We ran SG4 on WNi3 in Pm-3n and found that its bulk modulus is 269 GPa.

We ran r2SCAN on ZrTi3N4 in Cmmm and found that its square root of the a-axis mean-square displacement of Zr at 298 K is 0.050 Å, its u_rms(Zr) along b at 298 K is 0.055 Å, its u_rms,∥c(Zr, 298 K) is 0.048 Å, its square root of the a-axis mean-square displacement of Ti at 298 K is 0.063 Å, its u_rms(Ti) along b at 298 K is 0.064 Å and its u_rms,∥c(Ti, 298 K) is 0.063 Å.

When orthorhombic VNiO4 in Cmcm is calculated with r2SCAN, the average volume per atom is 11 Å^3/atom.

We ran r²SCAN with HSE06 band edges on the point defect V(Mg) in tetragonal InMg2AgS4 in I-42m (remark: further charges may be stable) and found that its ZPL (e⁻ capture at q = -1) is 1.23 eV, its Franck-Condon shift d_FC for capture of an electron by a center of charge -1 is 0.34 eV, its mean phonon energy E_ph for capture of an electron by the -1 charge state is 33 meV, its lower bound on the electron–phonon coupling strength (Huang–Rhys S) for electron capture at defect charge -1 is 10.4, its classical CC-diagram barrier to nonradiative electron trapping by a defect of charge -1 is 0.58 eV and its PL peak position for radiative electron capture by the -1 charge state is 0.89 eV.

We ran r²SCAN+rVV10 on SbSiTe4 in P-1 (no spin) and found that its average volume per atom is 34 Å^3/atom.

When cubic Rh3RuSr8 in Pm-3m is calculated with HSE06, the average volume per atom is 33 Å^3/atom.

We ran r2SCAN on monoclinic BiZn2Pd6 in C2/m and found that its average interband ε₂ between 800 and 2500 nm is 46.

We ran r2SCAN on monoclinic ZnCu10 in C2/m and found that its calculated band gap is 0.0 eV.

We ran r²SCAN+rVV10 on rhombohedral U3NaK3S8 in R-3m and found that its avg. Bader charge (K) is 0.82 e, its avg. Bader charge (Na) is 0.86 e, its avg. Bader charge (U) is 2.10 e and its avg. Bader charge (S) is -1.20 e.

We ran r2SCAN on tetragonal PtRhMn2 in P4/mmm and found that its magnetic moment is 0.0 μ_B/atom.

We ran r²SCAN+U on orthorhombic MnLiF5 in Pmmn and found that its maximum sphere-projected spin moment is 2.43 μ_B.

We ran r2SCAN on Mn2P in Pnma and found that its V_zz at the P nucleus is 2.89 ×10²¹ V/m² and its asymmetry parameter of the electric field gradient at P is 0.69.

We ran r2SCAN on Ag5Au2Sn in Pbam and found that its minimum Ag–Au interatomic distance is 2.88 Å, its shortest Ag–Ag distance is 2.91 Å and its minimum Au–Sn interatomic distance is 2.91 Å.

When monoclinic Pb3I2O6Cl4 in C2/c is calculated with r2SCAN, the shear modulus is 13.8 GPa, the modulus of elasticity is 35.7 GPa, the Poisson coefficient is 0.29, the mass per unit volume is 6.04 g/cm3, the bulk modulus is 28.2 GPa and the universal anisotropy index A^U is 0.44.

We ran r2SCAN on PbSb2O6 in P-31m and found that its calculated band gap is 2.6 eV. Experiment gives PbSb2O6 (P-31m) a band gap of 3.54 eV (powder, UV-vis diffuse reflectance).

When LaCO in C2/m is calculated with r2SCAN, the oxygen 2p occupation number per atom is 4.7 and the normalized first moment of the occupied O 2p projected density of states about the VBM is -1.52 eV.

When hexagonal LuRaSi4N7 in P63mc is calculated with r2SCAN, the E_form is -1.4 eV/atom.

We ran r2SCAN on tetragonal Al4Cu3PtLa2 in P-4m2 and found that its V_zz at the La nucleus is 3.82 ×10²¹ V/m², its asymmetry parameter of the electric field gradient at La is 0.47, its La NQCC (absolute value) is 19.0 MHz and its highest NQR transition frequency for La is 3.98 MHz.

When electrons in the conduction band of rhombohedral MoCa3O6 in R-3 is calculated with HSE06 with spin–orbit coupling, the maximum S²σ/τ at room temperature is 12 ×10¹⁰ W/(m K² s), the maximum S²σ/τ at 600 K is 14 ×10¹⁰ W/(m K² s) and the maximum S²σ/τ at 900 K is 14 ×10¹⁰ W/(m K² s).

We ran LC-ωPBE on cubic RuSe2 in Pa-3 (structure relaxed at the r²SCAN level) and found that its calculated band gap is 5.9 eV. Experiment gives it a band gap of 0.9 eV.

When the point defect N(O) in post-perovskite MgGeO3 in Cmcm (8f site, fractional coordinates 0, 0.37, 0.56) is calculated with r²SCAN with HSE06 band edges, the unpaired electron count at charge +2 is 1, the unpaired electron count at charge +1 is 0.00, the unpaired electron count at charge 0 is 1 and the unpaired electron count at charge -1 is 0.00.

When Y2CuIn in P4/mmm is calculated with r2SCAN, the V_zz at the In nucleus is -8.64 ×10²¹ V/m², the asymmetry parameter of the electric field gradient at In is 0.00, the In NQCC (absolute value) is 161 MHz and the highest NQR transition frequency for In is 26.9 MHz.

When cubic Sc4As3 in I-43d is calculated with r2SCAN, the ω_p is 1.50 eV, the √⟨v_F²⟩ is 1.65 ×10⁵ m/s, the product of electrical resistivity ρ and carrier mean free path λ is 40.7 ×10⁻¹⁶ Ω m² and the transport spin polarisation is 25 %.

When hexagonal InAuPd6 in P-6m2 is calculated with r2SCAN (remark: metallic, and in good metals electrons carry most of the heat), the B/G ratio is 4.82, the longitudinal sound velocity v_L is 4.14 km/s, the sound velocity v_T (shear mode) is 1.67 km/s, the average speed of sound is 1.89 km/s, the Θ_D is 224 K and the κ_L,min is 0.66 W m⁻¹ K⁻¹.